Reported measurements

compound	unit cell volume (lab-measured) [Å³]
Sr2TiO4 (tetragonal layered perovskite, I4/mmm, Z = 2, powder, from SrCO3 + TiO(OH)2, annealed 1100 C, X-ray diffraction)	188.7
C7H9BrN (P1, Z = 2, 298 K, diffraction)	383.9
GaMo4Se8 (F-43m, 52 atoms per cell, 300 K, diffraction)	1054
ZnMn2O4 (hetaerolite, I41/amd, 28 atoms per cell)	302.5
Co8TeAs2O16 (Cmce, 108 atoms per cell, diffraction)	1213
RbCuC2 (P42/mmc, 8 atoms per cell, 10 K, time-of-flight neutron powder diffraction)	199.1
KH2PO4 (tetragonal, I-42d, 32 atoms per cell, X-ray diffraction)	384.8
ScCuO2 (P63/mmc, 8 atoms per cell, 200 K, diffraction)	102.2
YbRh2Si2 (I4/mmm, 10 atoms per cell)	158.3
GdTiGe (I4/mmm, Z = 4, diffraction)	255.4
EuRhGe3 (I4mm, Z = 2)	196.5
Ti2N (β, TiO2 type, P42/mnm, Z = 2)	74.12
GdC2 (I4/mmm, Z = 2)	87.21
PdO2 (rutile, P42/mnm, 6 atoms per cell)	62.32
MnAlFe2 (Fm-3m, Z = 4, experiment)	198.8
YbFeO3 (Pnma, 20 atoms per cell, powder XRD)	220.1